Simulation summary

| Crystal | Symmetry | System | Method | Remark | Result | expt. |
|---|---|---|---|---|---|---|
| PtRhCu6 | P4/mmm | - | PBEsol | - | density of states N(E) averaged over approximately E_F ± 0.2 eV 0.689 states/eV per atom; G_H 55.78 GPa; VRH-averaged elastic modulus E 152.9 GPa; elastic stiffness coefficient c11 230.7 GPa; elastic stiffness coefficient c12 181.4 GPa; elastic stiffness coefficient c13 179.9 GPa | - |
| indium tin oxide In3SnO6 | R-3 | - | r2SCAN | - | In 5s orbital occupancy per atom 0.7; occupied In 5s band centre relative to E_F -7.86 eV; In 5p orbital occupancy per atom 0.7; occupied In 5p band centre relative to E_F -6.77 eV; Sn 5s orbital occupancy per atom 0.7; occupied Sn 5s band centre relative to E_F -9.82 eV | - |
| Ta-Mn compound TaMn2 | Fd-3m | - | r2SCAN | - | net magnetization 0.00 μ_B/atom | - |
| niobium arsenide NbAs | I4_1md | - | PET-OMAD-S (machine-learned potential) | - | cell volume per atom 17.2 A^3/atom | volume = 17.39 Å³/atom (diffraction) |
| potassium cadmium tin chloride K2CdSnCl6 | R3 | - | r²SCAN+rVV10 shifted to the HSE06 gap | - | n(0) 1.87; high-frequency dielectric constant 3.48; index of refraction n for 589 nm light 1.94; long-wavelength Δn 0.022; birefringence at 589 nm 0.023; Abbe number V_d 15 | - |
| BaSiAs2O8 | C2/m | - | r2SCAN | - | calculated minimum vertical gap between the valence and conduction bands 4.51 eV | - |
| lutetium tungsten oxide Lu2WO6 | P2_12_12_1 | lutetium self-interstitial (Lu_i), in the growth that favours it most | r²SCAN with HSE06 band edges | further charges may be stable | defect formation energy of the +3 charge state for E_F at the valence band edge -7.19 eV; defect formation energy of the +2 charge state for E_F at the valence band edge -3.51 eV; defect formation energy of the +1 charge state for E_F at the valence band edge 0.52 eV | - |
| YBS3O12 | C2/c | substitutional nitrogen on the oxygen site (N_O), site 8f at 0.03 0.25 0.88, in the growth that favours it most | r²SCAN with HSE06 band edges | - | formation energy ΔE_f with the Fermi level at the center of the bandgap 2.72 eV | - |
| PbHBrF2 | P2_1/m | - | r2SCAN | - | effective mass of holes in the a direction 0.34 m_0; b-axis hole mass m_h,b 2.0 m_0; out-of-plane hole effective mass (⊥ ab) 30 m_0 | - |
| Ti2Fe2Ir2GaAl | P-4m2 | - | r2SCAN | - | B_0 232 GPa | - |
| C12H12MnN10O2 | P2_1/c | - | r²SCAN+rVV10 | - | effective mass of electrons 3.00 m_0 | - |
| Cd2HgTe2Se(110) | Cmc2_1 | - | r²SCAN+rVV10 | - | surface IP 5.61 eV | - |